Calculated properties

[r2SCAN+rVV10 with HSE06 band edges] hexagonal GaN(11-20) deposited on α-CdP2(100): band offset VBM(GaN) − VBM(CdP2) = -1.03 eV, band offset CBM(GaN) − CBM(CdP2) = 0.0485 eV
[r2SCAN+rVV10] rhombohedral AgIn4SbSe8 in R3m, rhombohedral: CIELAB lightness L* = 65, CIELAB a* (+ red, − green) = 1, yellowness (b*) = 1, C* (CIELAB color) = 1
[r2SCAN+rVV10 with HSE06 band edges] Cr(110)/HfO2(110) (polar orthorhombic hafnia type): n-SBH = 1.86 eV
[r2SCAN+rVV10] monoclinic BiHg2I2 in P21/c, monoclinic: ΔE_f = -0.2 eV atom⁻¹
[r2SCAN] orthorhombic Ca2MnN3 in Cmce, orthorhombic: electron effective mass along b = 1.3 m_0, electron effective mass along c = 1.4 m_0, m_e*[100] = 3.0 m_0
[r2SCAN] tetragonal La2Cu4ZnGe3 in P-4m2, tetragonal: ΔE_f = -0.5 eV atom⁻¹
[r2SCAN shifted to the HSE06 gap] orthorhombic LiSH in Pmc21, orthorhombic: refractive index extrapolated to infinite wavelength = 1.76, electronic dielectric constant = 3.08, 589 nm refractive index = 1.79, long-wavelength birefringence = 0.038, 589 nm birefringence = 0.036, Abbe number V_d = 33
[r2SCAN+rVV10] amorphous Hf0.64Sr0.36O1.64 (remark: a learned potential made the glass): harmonic specific heat at 500 K = 0.348 J g⁻¹ K⁻¹, harmonic specific heat at 600 K = 0.358 J g⁻¹ K⁻¹
[HSE06+D3] monoclinic InSBr in P21/c, monoclinic (remark: relaxed again to an a axis 15% shorter than its try's, with a line 88% as strong at 312 cm⁻¹): ν (strongest IR line, HSE06) = 254 1/cm
[EAM (force field)] Pt2AuCu in P4/mmm (remark: without LO-TO splitting): highest optical phonon frequency at Γ = 214 1/cm
[WC] hexagonal Zr2PdAl3 in P63/mmc, hexagonal: D(E) averaged from about 0.4 eV below to about 0.4 eV above E_F = 0.864 states/eV per atom
[r2SCAN+U] rhombohedral Ba2NiTe3O12 in R-3m, rhombohedral: magnitude of m_s(Ni) with SOC = 1.70 μ_B
[r2SCAN+rVV10] TiO2(100) (P42/mnm) with a trigonal Er2O2Se(01-11) overlayer: work of separation W_sep = 0.724 J/m^2, minimum atom–atom distance between film and substrate = 1.83 Å, potential step due to the interface dipole = -0.368 eV
[r2SCAN+rVV10 with HSE06 band edges] bcc Na(110)/tetragonal AlInP2(100) [zincblende (110)] interface (remark: this method failed a lab check: a barrier's change between two metals on one substrate): n-SBH = 0.931 eV, p-SBH = 1.26 eV
[r2SCAN] orthorhombic Zr3NiIr2InGa2 in Amm2, orthorhombic: C44 = 78.1 GPa, C55 = 93.0 GPa, C66 = 100 GPa
[r2SCAN+U] WSb3(PO4)6 in R3: E_hull = 45 meV/atom, ρ_calc = 3.86 g cm⁻³
[HSE06] monoclinic NaTiO(AsO4) in P21/c, monoclinic: theoretical bandgap = 4.8 eV
[r2SCAN + spin-orbit coupling] Al(OH)2Br·2H2O in C2/c: spin-splitting energy ΔE (VB) = 0.00 meV, α (VB spin splitting) = 0.00 eV Å, conduction-band spin splitting = 0.00 meV, spin-splitting strength α in the conduction band = 0.00 eV Å
[Boltzmann equation in the hybrid HSE06] tetragonal Rh2UO6 in P42/mnm, tetragonal: off-diagonal share of the lattice thermal conductivity at room temperature in an HSE06 BTE calculation = 1.20 %, lattice thermal conductivity anisotropy ratio κ_max/κ_min at room temperature (BTE, HSE06) = 1.19, lattice thermal conductivity along the least conductive direction at room temperature (BTE, HSE06) = 28.89 W m⁻¹ K⁻¹, HSE06 mean relative line width of the phonon modes at room temperature from the Peierls-Boltzmann equation = 0.61 %, average lattice thermal conductivity at room temperature (HSE06) = 30.7 W m⁻¹ K⁻¹
[r2SCAN+rVV10] rhombohedral RbPuTe2 in R-3m, rhombohedral: V_zz(Rb) = -2.94 ×10²¹ V/m², EFG asymmetry (Rb) = 0.09, absolute value of eQV_zz/h at the rubidium nucleus = 9.48 MHz, position of the highest-frequency peak in the rubidium NQR spectrum = 4.75 MHz, V_zz(Te) = -2.24 ×10²¹ V/m², EFG asymmetry (Te) = 0.06
[PBEsol] chalcostibite CuSbS2 (remark: without LO-TO splitting): highest optical phonon frequency at Γ = 342 1/cm [measured: CuSbS2 (chalcostibite, Pnma): highest zone-centre phonon 335 cm⁻¹ (film, Raman)]
[HSE06] tetragonal Pt5TlAs in P4/mmm, tetragonal: theoretical fundamental gap including spin–orbit effects = 0.00 eV
[r2SCAN] Cu3O2 in R-3m, (01-12) surface, ending in Cu over O: WF = 5.7 eV
[r2SCAN+U] monoclinic Mn2V3O8 in C2/m, monoclinic, 600 K: cubic-to-harmonic force ratio in percent at classical thermal displacements = 22, percentage of the inverse lifetime of heat-carrying phonons due to four-phonon collisions = 13, 100 × κ_C/(κ_P + κ_C) = 28